Calculated properties

1. Ba2EuSbO6 (R-3): the Hubbard-I limit (on PBEsol, with multiplets scaled to measurement) valence-band-to-4f charge-transfer energy 3.28 eV, Hubbard-I lanthanide valency 3